Calculated properties

Task: estimate the AFQMC on the volume (with the RPA's size correction) result for Li2ThN2 (space group P-3m1).
Answer: AFQMC bulk modulus 114.7 GPa, volume from auxiliary-field quantum Monte Carlo 13.09 Å³/atom and AFQMC volume correction 0.7 %
When Li2ThN2 (P-3) is measured, the volume is 13.11 Å³/atom (diffraction).

Q: What does AFQMC on the volume (with the RPA's size correction) give for K4ZnP2 (space group R-3m)?
A: The AFQMC bulk modulus is 20.1 GPa, the volume from auxiliary-field quantum Monte Carlo is 33.86 Å³/atom and the AFQMC volume correction is -0.8 %.
As measured, K4ZnP2 (R-3m) has a volume of 34.53 Å³/atom (diffraction).